{"compound": "LiPo3Sr", "space_group": "C222_1", "method": "r2SCAN+rVV10", "E_f [eV atom⁻¹]": -0.88}
{"compound": "CsRhBr3", "space_group": "Pm-3m", "system": "no spin", "method": "r2SCAN", "density [g/cm³]": 5.55, "atomization energy per atom [eV atom⁻¹]": 3.01, "density of states at the Fermi energy [per eV per atom]": 0.29}
{"compound": "ZnSb2O4", "space_group": "I222", "method": "r2SCAN+rVV10", "electron band mass [m₀]": 0.51}
{"compound": "NaRuO4 (sodium perruthenate)", "space_group": "I4_1/a", "method": "HSE06", "theoretical min. direct gap [eV]": 1.80}
{"compound": "Cd3S4Sn", "space_group": "P4/mmm", "method": "PET-OMAD-S (machine-learned potential)", "incompressibility [GPa]": 72}
{"compound": "AgLiMnS2", "space_group": "I2_12_12_1", "method": "BEEF-vdW", "largest atomic magnetic moment [μB]": 4.01, "volume magnetization μ0M [T]": 0.00, "FM stabilisation energy against the most favourable competing order [meV per magnetic atom]": -150}
{"compound": "antiperovskite CInNi3", "method": "r2SCAN, from the optical spectrum", "conduction-electron plasma energy [eV]": 3.99}
{"compound": "HfMgSn", "space_group": "P6_3/mmc", "method": "r2SCAN", "density [g/cm³]": 8.43, "atomization energy per atom [eV atom⁻¹]": 3.92, "density of states at the Fermi energy [per eV per atom]": 0.56}
{"compound": "HgIn2S4", "space_group": "Fd-3m", "method": "r2SCAN", "density [g/cm³]": 5.66, "E_hull (compound itself excluded from the hull) [meV atom⁻¹]": -27, "atomization energy per atom [eV atom⁻¹]": 3.08, "experimental value": "density = 5.79 g/cm³ (spinel)"}
{"compound": "BaFe2Mn2O8", "space_group": "R-3", "method": "PBE+U", "a [angstrom]": 4.934, "length of lattice vector c [angstrom]": 26.43}
{"compound": "4H polytype of SiC containing 10^18.3 Al dopant atoms/cm³ after 1700 °C growth in a 10^−1 bar hydrogen ambient with anion share 1 followed by annealing at 1200 °C", "method": "HSE06 defect energies in mass action", "remark": "hydrogen from H2 or its compound with the anion, whichever gives it the lower chemical potential", "log10 of the hole concentration in cm⁻³": 17.26, "log₁₀ of the charge carried by compensating defects in e per cm³": 12.62, "log₁₀ solid solubility (cm⁻³)": 19.65, "dopant supersaturation [eV]": -0.992}
{"compound": "As2HfIr2Ti", "space_group": "R3m", "method": "r2SCAN with spin-orbit coupling", "CBM spin splitting (r2SCAN) [meV]": 0.000, "spin splitting at the top of the valence band with the r2SCAN meta-GGA [meV]": 2, "r2SCAN Rashba coefficient αR at the CBM [eV Å]": 0.02, "r2SCAN-calculated Rashba SOC parameter α of the VB edge [eV Å]": 0.07, "valley splitting Δv of the valence band edge at the r²SCAN level [meV]": 0.000}
{"compound": "O42Pb25", "space_group": "Cm", "system": "without spin polarization", "method": "r2SCAN+rVV10", "shear modulus μ [GPa]": 16.9, "Young's modulus E [GPa]": 41.3}
{"compound": "O13P3Sn4Y", "space_group": "P6_3", "method": "r2SCAN+rVV10", "E_f [eV atom⁻¹]": -2.27}
{"compound": "BaHgS2", "space_group": "Cmc2_1", "method": "vdW-DF-cx", "volume [Å^3/atom]": 26.8, "experimental value": "BaHgS2 (Pmc21): volume = 27.86 Å³/atom (296 K, diffraction)"}
{"compound": "AgCl3Mn", "space_group": "Cmcm", "method": "r2SCAN", "density [g/cm³]": 4.24, "E_hull (compound itself excluded from the hull) [meV atom⁻¹]": 26, "atomization energy per atom [eV atom⁻¹]": 3.20}
{"compound": "ordered In0.5Al0.5N", "space_group": "P3m1", "system": "biaxial ε∥ = -2.4%, (10-10) plane", "method": "GW (G₀W₀@PBEsol)", "theoretical Eg (direct) [eV]": 2.001, "experimental value": "In0.5Al0.5N (alloy, wurtzite, P63mc): optical gap = 2.56 eV (film, sputtered on sapphire, degenerate n-type 10^20-10^21 cm-3, Burstein-Moss shifted)"}
{"compound": "PbTiTeO6", "space_group": "P312", "method": "r2SCAN, static, by perturbation theory", "static Kurtz–Perry effective NLO coefficient dKP [pm/V]": 1.23, "max. static d_eff (all polarizations parallel) [pm/V]": 1.78}
{"compound": "NdNi2Si2", "space_group": "I4/mmm", "method": "r2SCAN", "incompressibility [GPa]": 136}
{"compound": "Ag2B2CY", "space_group": "I4/mmm", "method": "PBEsol", "electron-phonon resistivity at 300 K [micro-ohm cm]": 18.6}
{"compound": "w-BN", "space_group": "P63mc", "method": "PBEsol", "lowest ω_opt(Γ) (< 0 if imaginary) [1/cm]": 468.0, "directionally averaged lattice thermal conductivity κL at room temperature [W/m-K]": 722.1, "lattice contribution to the thermal conductivity normal to the c axis at room temperature [W/m-K]": 738.5, "c-axis component of the lattice thermal conductivity tensor at room temperature [W/m-K]": 689.5, "mean κ_lat of the monoisotopic crystal at room temperature [W/m-K]": 1343, "experimental value": "BN (P63/mmc): thermal conductivity = 390 W/(m K) (polycrystal, in the basal plane, 295 K, steady state); BN (hexagonal (α-BN), P63/mmc): thermal conductivity = 2.9 W/(m K) (along c); BN (phase not stated): thermal conductivity = 60 W/(m K) (ceramic, 298 to 373 K)"}
{"compound": "ZrO2 (zirconium dioxide)", "space_group": "C2/m", "method": "PBE", "density [g/cm³]": 4.52, "E_hull (compound itself excluded from the hull) [meV atom⁻¹]": 44, "atomization energy per atom [eV atom⁻¹]": 7.52, "experimental value": "ZrO2 (phase not stated): density = 5.73 g/cm³ (298 K), cohesive energy = 7.7 eV per atom (heat of atomization, solid oxide)"}
{"compound": "rutile SnO2", "space_group": "P42/mnm", "method": "PET-MAD-S 1.6 (machine-learned potential)", "directionally averaged lattice thermal conductivity κL at room temperature [W/m-K]": 42.86, "lattice contribution to the thermal conductivity normal to the c axis at room temperature [W/m-K]": 36.07, "c-axis component of the lattice thermal conductivity tensor at room temperature [W/m-K]": 56.44, "mean κ_lat of the monoisotopic crystal at room temperature [W/m-K]": 45.45, "experimental value": "thermal conductivity = 30.3 W/(m K) (ceramic, 311 K, 98% SnO2, bulk density 6.62 g/cm3), thermal conductivity = 55 W/(m K) (rutile, in the basal plane), thermal conductivity = 51.4 W/(m K) (tetragonal, single crystal, along c, 298 K, laser flash)"}
{"compound": "Br6MoRu", "space_group": "Pmm2", "system": "transition: Néel", "method": "r2SCAN+U+rVV10 fit to orders", "Curie-Weiss temperature from energy mapping [K]": -1223}
{"compound": "AlCo2Fe", "space_group": "Cmmm", "method": "LDA", "maximum local spin moment [μB]": 2.857, "experimental value": "CoFe0.5Al0.5 (Pm-3m): ordered moment = 2.68 μB (film, 10 nm, for Fe, 300 K, XMCD sum rules)"}
{"compound": "SSeSi", "space_group": "I2_12_12_1", "method": "r2SCAN+rVV10", "pressure coefficient of the mean refractive index [10⁻³ per GPa]": 38.50, "maximum stress-optic coefficient [per TPa]": 54.46, "highest AO figure of merit for longitudinal acoustic waves [10⁻¹⁵ s³/kg]": 39.7, "Brillouin figure (n⁷p²/ρv)_max [10⁻⁹ m² s/kg]": 1503.3}
{"compound": "Si(111) terminated with 2/3 ML CN and 1/3 ML CF3 under −1.03% strain", "method": "VASP (PBE)", "ΔE of the grafting reaction [eV per site]": 0.422, "ionization potential (IP) [eV]": 8.16, "vacuum level relative to the conduction band minimum [eV]": 7.68}
{"compound": "AlNbTa6", "space_group": "Pmm2", "method": "r2SCAN", "spin polarization of the current (negative for minority spin) [%]": 0.0, "smallest principal value of the plasma frequency tensor [eV]": 2.69, "maximum directional plasma frequency ωp,max [eV]": 2.80, "resistivity–MFP product [10⁻¹⁶ Ω m²]": 19.4, "resistivity–mean free path product along the most favorable axis [10⁻¹⁶ Ω m²]": 19.0, "product of bulk resistivity and mean free path along the least favourable axis [10⁻¹⁶ Ω m²]": 19.9}
{"compound": "Cu2GeS3 (copper germanium sulfide)", "space_group": "C222_1", "method": "HSE06", "net magnetic moment μ [μB per atom]": 0.00}
{"compound": "L21 Cu2GaSc", "method": "r2SCAN", "shear modulus μ [GPa]": 46, "Young's modulus E [GPa]": 122}
{"compound": "KIO2F2 (potassium difluoroiodate)", "space_group": "P-4", "system": "window: 700 1400", "method": "r2SCAN", "position of the strongest Raman peak between 700 and 1400 cm⁻¹ [1/cm]": 811, "Raman scattering efficiency of the strongest peak in the 700–1400 cm⁻¹ range [10⁻⁹ per cm and steradian]": 347.4, "total Raman dS/dΩ (non-LO modes, 700–1400 cm⁻¹) [10⁻⁹ per cm and steradian]": 524.4, "integrated intensity of the strongest Raman peak between 700 and 1400 cm⁻¹ relative to the whole spectrum [%]": 38, "highest Γ-point phonon frequency without LO–TO splitting [1/cm]": 849}
{"compound": "CoPS (cobalt phosphosulfide)", "space_group": "Pca2_1", "method": "a fit to the RPA's screening (on r2SCAN's bands)", "screening parameter μ [Å⁻¹]": 1.45}